DFT results

Compound, Symmetry, System, Theory, Result, lab value
MoNi2 intermetallic, #191, -, r2SCAN, lowest optical phonon frequency at Γ (imaginary shown as negative) 94.74 cm-1; orientation-averaged linear thermal expansion coefficient α_L(300 K) 8.532 ×10⁻⁶ K⁻¹; linear thermal expansion coefficient perpendicular to the c axis at 300 K 9.040 ×10⁻⁶ K⁻¹; CTE ∥ c at 300 K 7.518 ×10⁻⁶ K⁻¹; Grüneisen coefficient at a temperature of 300 K 2.017; C_P(T = 300 K) 71.52 J/(mol K), -
InAlAsBi, #59, -, PBEsol, lowest optical phonon frequency at Γ (imaginary shown as negative) 39.10 cm-1; orientation-averaged linear thermal expansion coefficient α_L(300 K) 17.84 ×10⁻⁶ K⁻¹; Grüneisen coefficient at a temperature of 300 K 1.948; C_P(T = 300 K) 100.48 J/(mol K); entropy at 298.15 K 182.60 J/(mol K), -
half-Heusler BiPdLa, -, -, PET-OMAD-S (machine-learned potential), lowest optical phonon frequency at Γ (imaginary shown as negative) 103.3 cm-1; orientation-averaged linear thermal expansion coefficient α_L(300 K) 13.48 ×10⁻⁶ K⁻¹; Grüneisen coefficient at a temperature of 300 K 1.826; C_P(T = 300 K) 75.12 J/(mol K); entropy at 298.15 K 139.80 J/(mol K), -
alpha-CdSO4, #31, pressure: 8 GPa, r2SCAN, lowest optical phonon frequency at Γ (imaginary shown as negative) 65.83 cm-1; orientation-averaged linear thermal expansion coefficient α_L(300 K) 6.985 ×10⁻⁶ K⁻¹; Grüneisen coefficient at a temperature of 300 K 1.046; C_P(T = 300 K) 98.70 J/(mol K); entropy at 298.15 K 114.06 J/(mol K), "CdSO4 (Pmn21) at ambient pressure: heat capacity = 99.6 J/(mol K) (298.15 K, calorimetry); CdSO4 (orthorhombic, Pmn21) at ambient pressure: standard entropy = 123 J/(mol K) (298 K)"
CoGaSn intermetallic, #216, -, r2SCAN, lowest optical phonon frequency at Γ (imaginary shown as negative) 153.4 cm-1; orientation-averaged linear thermal expansion coefficient α_L(300 K) 12.92 ×10⁻⁶ K⁻¹; Grüneisen coefficient at a temperature of 300 K 1.958; C_P(T = 300 K) 74.40 J/(mol K); entropy at 298.15 K 108.60 J/(mol K), -
WMoRh2 intermetallic, #123, -, r2SCAN, lowest optical phonon frequency at Γ (imaginary shown as negative) 124.8 cm-1; orientation-averaged linear thermal expansion coefficient α_L(300 K) 6.977 ×10⁻⁶ K⁻¹; linear thermal expansion coefficient perpendicular to the c axis at 300 K 5.813 ×10⁻⁶ K⁻¹; CTE ∥ c at 300 K 9.304 ×10⁻⁶ K⁻¹; Grüneisen coefficient at a temperature of 300 K 2.328; C_P(T = 300 K) 97.28 J/(mol K), -
4H-SiC, #186, pressure: 5 GPa, PBEsol, lowest optical phonon frequency at Γ (imaginary shown as negative) 188.3 cm-1; orientation-averaged linear thermal expansion coefficient α_L(300 K) 1.976 ×10⁻⁶ K⁻¹; linear thermal expansion coefficient perpendicular to the c axis at 300 K 1.935 ×10⁻⁶ K⁻¹; CTE ∥ c at 300 K 2.056 ×10⁻⁶ K⁻¹; Grüneisen coefficient at a temperature of 300 K 0.655; C_P(T = 300 K) 26.66 J/(mol K), "SiC (4H, P63mc) at ambient pressure: linear thermal expansion coefficient = 4 10⁻⁶/K, linear thermal expansion coefficient = 4.2 10⁻⁶/K (in the basal plane), linear thermal expansion coefficient = 4.68 10⁻⁶/K (along c), heat capacity = 28 J/(mol K); SiC (phase not stated) at ambient pressure: Grüneisen parameter = 0.76 (high-temperature value, thermal expansion)"
CuInSe2, P-4m2, -, PBEsol, lowest optical phonon frequency at Γ (imaginary shown as negative) 49.93 cm-1; orientation-averaged linear thermal expansion coefficient α_L(300 K) 6.954 ×10⁻⁶ K⁻¹; Grüneisen coefficient at a temperature of 300 K 0.804; C_P(T = 300 K) 96.00 J/(mol K); entropy at 298.15 K 158.40 J/(mol K), "CuInSe2 (I-42d): standard entropy = 163 J/(mol K) (298 K, EMF); CuInSe2 (chalcopyrite, I-42d): linear thermal expansion coefficient = 6.6 10⁻⁶/K (300 K)"
strontium gallium phosphide SrGa2P2, #194, -, r2SCAN, lowest optical phonon frequency at Γ (imaginary shown as negative) 58.26 cm-1; orientation-averaged linear thermal expansion coefficient α_L(300 K) 9.726 ×10⁻⁶ K⁻¹; linear thermal expansion coefficient perpendicular to the c axis at 300 K 9.204 ×10⁻⁶ K⁻¹; CTE ∥ c at 300 K 10.77 ×10⁻⁶ K⁻¹; Grüneisen coefficient at a temperature of 300 K 1.156; C_P(T = 300 K) 115.45 J/(mol K), -
ScYN2, P2/m, -, PBEsol, lowest optical phonon frequency at Γ (imaginary shown as negative) 125.4 cm-1; orientation-averaged linear thermal expansion coefficient α_L(300 K) 9.221 ×10⁻⁶ K⁻¹; Grüneisen coefficient at a temperature of 300 K 1.970; C_P(T = 300 K) 81.60 J/(mol K); entropy at 298.15 K 75.84 J/(mol K), -
cobalt hafnium silicide Co2HfSi2, #139, -, PET-OMAD-S (machine-learned potential), lowest optical phonon frequency at Γ (imaginary shown as negative) 138.2 cm-1; orientation-averaged linear thermal expansion coefficient α_L(300 K) 8.556 ×10⁻⁶ K⁻¹; Grüneisen coefficient at a temperature of 300 K 1.785; C_P(T = 300 K) 107.55 J/(mol K); entropy at 298.15 K 121.90 J/(mol K), -
In4PAs2Sb, P-42m, -, PET-OMAD-S (machine-learned potential), lowest optical phonon frequency at Γ (imaginary shown as negative) 47.03 cm-1; orientation-averaged linear thermal expansion coefficient α_L(300 K) 3.544 ×10⁻⁶ K⁻¹; Grüneisen coefficient at a temperature of 300 K 0.409; C_P(T = 300 K) 189.52 J/(mol K); entropy at 298.15 K 313.28 J/(mol K), -